DFT results

Au1 Sb1 Sn1 Te3 [P2₁/m] by HSE06 -> computed min. direct gap 0.87 eV, computed energy gap including spin-orbit interaction 0.55 eV, computed lowest direct bandgap including spin-orbit interaction 0.78 eV
Ca1 Rb1 Sb1 [P4/nmm], at a temperature of 300 K by r2SCAN+rVV10 -> median MFP of heat-carrying phonons 17 nm, median group speed of heat-conducting phonon modes 1.7 km/s, median τ of heat-carrying phonons 9.3 ps
Cs2 K1 La3 Te6 [C2/m], lattice fixed to that of Cs₂KAc₃Te₆ by r²SCAN (remark: without LO-TO splitting) -> top zone-centre optical mode 132 1/cm
beryllium diphosphide (BeP₂) [P4₁2₁2], (001) face, thickness t = 4.2 Å by r²SCAN -> CBM depth below vacuum 4.01 eV
Np1 Se4 Tl2 Tm1 [P2/m] by r2SCAN+rVV10 shifted to the HSE06 gap -> static index of refraction (electronic only) 2.76, electronic dielectric constant 7.61, refractive index at 589 nm 2.89, zero-frequency electronic birefringence Δn(0) 0.115, birefringence Δn at 589 nm 0.472, photon energy hν at the 1 per micron onset of direct absorption 1.78 eV
Co2 Cu1 Se3 [Pnma] by r2SCAN+rVV10 -> density ρ 5.78 g/cm3, energy relative to competing phases 120 meV atom⁻¹, cohesive energy E_c 3.91 eV/atom, electronic DOS g(E_F) 0.52 per eV per atom
Br3 Cu1 Rb2 (100) [Pnma], top layer Rb, then Br and Br by r2SCAN+rVV10 -> E_surf 0.33 J m⁻²
LaMn2Si2 [I4/mmm] by r²SCAN -> average volume per atom 18.5 Å3/atom [measured: volume = 18.03 Å³/atom (diffraction)]
Cs2ThBr5I [I4mm], -1.6% uniaxial strain along [100] by PBEsol -> total energy per atom referenced to zero strain 0.470 meV atom⁻¹, σ_uniaxial (tensile > 0) -0.245 GPa
Bi1 Cs1 K1 Sc1 Te4 [P2/m] by HSE06 -> hole effective mass (harmonic mean over directions) 0.762 m₀, energy of mixing ΔE_mix (reference states: K₂ScBiTe₄ and Cs₂ScBiTe₄, both in space group P2/m) 1.443 meV atom⁻¹
Bi3 Pd12 Y1 [P4/mmm] by r²SCAN -> average volume per atom 17.2 Å3/atom
monoclinic indium monoselenide, vacancy on the Se sublattice (V_Se) by r2SCAN+rVV10 with HSE06 band edges -> transition level (0/+2) above E_v 0.55 eV, transition level (0/+2) below E_c 1.03 eV
P3₁21 BiPO₄ (0001) covered by Fm3̄m CaF₂ (111) by r2SCAN+rVV10 with HSE06 band edges -> valence band offset ΔE_v (positive if lower in BiPO₄) -2.29 eV
B1 O6 Sc3 [Pnma], ion: O, by: vacancy, directions: 3 by a search for hops corrected in HSE06 (with a learned potential, which alone relaxed some or all structures) (remark: here with no correction for the supercell's size) -> O vacancy migration barrier for 3D diffusion (HSE06) 1.59 eV
In1 Li4 O8 Rh3 [R3̄m] by r²SCAN -> m_e* (DOS) 2.5 m₀, N_c at room temperature 1e+20 cm^-3, energy difference between the first and second conduction bands 0.13 eV, effective mass of a hole (m*_h) 2.7 m₀, hole density-of-states effective mass 5.5 m₀, N_V (300 K) 3.3e+20 cm^-3
SrCaSe2 [P4/mmm] by r2SCAN+rVV10 -> 4p-projected electron count per Se site in the occupied bands 5.5, mean energy of the filled selenium 4p states measured from the valence band edge -1.35 eV
Ba2 O5 Sc2 [P4/mmm] by r²SCAN -> ΔE_hull 48 meV atom⁻¹, cohesive energy E_c 6.32 eV/atom, density ρ 5.23 g/cm3
NdOCl [P4/nmm] by r²SCAN -> mean Nd on-site force constant 204 N/m, mean O on-site force constant 173 N/m, mean Cl on-site force constant 59 N/m
Hg5 O14 S4 [C2] by G₀W₀@r2SCAN, before the exciton -> computed G0W0 band gap without excitonic effects 4.50 eV
Ca1 Pd9 Sn2 [P4/mmm] by r²SCAN -> plasma energy 2.86 eV, rms Fermi velocity ⟨v_F²⟩^(1/2) 3.20 ×10⁵ m/s, ρλ 22.3 ×10⁻¹⁶ Ω m², ħω_p,min 2.61 eV, ω_p,max 2.98 eV, electrical resistivity times electron mean free path (ρ·λ) for transport along the best axis 21.8 ×10⁻¹⁶ Ω m²
Co4 Cu1 Ti1 [F4̄3m] by r²SCAN -> saturation magnetization 0.90 T, spin polarization at the Fermi level -54 %
Ba2 Bi1 La1 O6 [C2/m] by r²SCAN -> m_e* (DOS) 0.49 m₀, N_c at room temperature 8.5e+18 cm^-3, energy difference between the first and second conduction bands 3.40 eV, effective mass of a hole (m*_h) 3.4 m₀, hole density-of-states effective mass 11 m₀, N_V (300 K) 8.6e+20 cm^-3
Cl8 Cs1 Cu1 Fe2 [C2/m] by r2SCAN+U+rVV10 -> m_e*[010] 4.8 m₀, electron mass parallel to the a-axis 8.1 m₀
Na2SnBrI3 [I4mm], at 6 GPa by N12 (remark: doubtful: the k-mesh, or the interpolation on it, may be too coarse) -> computed band gap E_g 0.76 eV